Calculated properties

Task: estimate the r2SCAN meta-GGA result for La4O12Ti3 [R-3].
Answer: mean atomic volume Vat (T = 300 K) 12.48 A^3/atom, theoretical density at a temperature of 300 K 6.24 g cm⁻³, static bulk modulus 163 GPa and bulk modulus B at 0 K 159 GPa
As measured, it has a volume of 12.33 Å³/atom (diffraction).